First-principles data

Calculations on electron transport in trigonal ZrBaTeO6 [P-31c] with r2SCAN + spin-orbit coupling yield a Seebeck coefficient at 900 K and a carrier concentration of 1e+18 cm⁻³ of -661 μV/K, a Seebeck coefficient at 900 K and a carrier concentration of 1e+19 cm⁻³ of -463 μV/K, a Seebeck coefficient at 900 K and a carrier concentration of 1e+20 cm⁻³ of -269 μV/K and a Seebeck coefficient at 900 K and a carrier concentration of 1e+21 cm⁻³ of -93 μV/K. With r2SCAN with HSE06 band edges, we obtain for crystalline Al3Ti on top of amorphous HfSiO4, with 7 interfacial O atoms per nm² (remark: a learned potential made the glass; doubtful) a Schottky barrier Φ_p of 5.005 eV. Calculations on rhombohedral Ta2BSe2 [R-3m] with r2SCAN+rVV10 yield an average volume per atom of 17.8 A^3/atom. Calculations on 1L MoTe2 in contact with VTe2 with r2SCAN+rVV10 with HSE06 band edges (remark: this method failed a lab check: a barrier's change between two contacts, against spectra) yield a Schottky barrier Φ_n of 0.981 eV and a Schottky barrier Φ_p of 0.395 eV. With rVV10, we obtain for monoclinic C4H9N5 [C2/c] (-0.5% biaxial strain in the (001) plane) an average volume per atom of 8.5 A^3/atom. Measurements on unstrained C4H9N5 (C2/c) find a volume of 8.69 Å³/atom (150 K, diffraction). With HSE06, we obtain for monoclinic K3CrC6N6 [P21/c] a calculated smallest direct gap of 5.38 eV. Calculations on orthorhombic ZnGeO3 [Amm2] with r²SCAN yield a powder SHG coefficient of 1.72 pm/V, a max. d_SHG (all polarizations parallel) of 2.37 pm/V and a Miller's ratio of 0.184 pm/V. Calculations on rhombohedral AlGePo [R-3m] with r2SCAN+rVV10 yield an average volume per atom of 29.6 A^3/atom. With PET-OMat-S (machine-learned potential), we obtain for NaRhS2 [R-3m] a lowest zone-center optical phonon frequency (negative if imaginary) of -66.69 1/cm. Calculations on hexagonal BeZr2SiTe [P-6m2] (spin-orbit: if heavy) with the Boltzmann equation for a metal (on r2SCAN's electron-phonon coupling, with PBEsol's spin-orbit correction) yield a phonon-limited electrical resistivity at room temperature (r2SCAN, including any spin-orbit correction) of 23.28 μΩ-cm, a smallest principal value of the phonon-limited resistivity tensor at room temperature of 22.89 μΩ-cm, a ratio of the largest to the smallest principal resistivity of 1.05, an electron λ_mfp (300 K, r2SCAN, any SOC correction applied) of 17.6 nm, a r2SCAN Drude scattering time τ of electrons at room temperature, including any SOC correction of 31.8 fs and an electrical resistivity of a square nanowire 8 nm wide at room temperature (r2SCAN, with any SOC correction) of 56.7 μΩ-cm. With r2SCAN+DMFT at 600 K, we obtain for monoclinic Mo2Si2O7 [P21/c] (double counting: following, bands: r2scan, kelvin: 600) a smaller of the magnetic-ion shares of the valence and conduction band edge states in DMFT, taken as 0 when no gap exists or a wide band sets it of 85 %. With r²SCAN, we obtain for tetragonal Zr5Si3 [I4/mcm] a lightness in the CIE L*a*b* color space of 72, a CIELAB a* of 2, a b* coordinate in CIELAB colour space of -3 and a CIELAB chroma C* of 3.